Barium (Ba)
Electron affinity: 14 kJ/mol

Lanthanum (La)
Electron affinity: 54 kJ/mol

Cerium (Ce)
Electron affinity: 58 kJ/mol

Praseodymium (Pr)
Electron affinity: 11 kJ/mol

Neodymium (Nd)
Electron affinity: 9.4 kJ/mol

Europium (Eu)
Electron affinity: 11 kJ/mol

Gadolinium (Gd)
Electron affinity: 20 kJ/mol

Terbium (Tb)
Electron affinity: 13 kJ/mol

Dysprosium (Dy)
Electron affinity: 1.5 kJ/mol

Ytterbium (Yb)
Electron affinity: no stable anion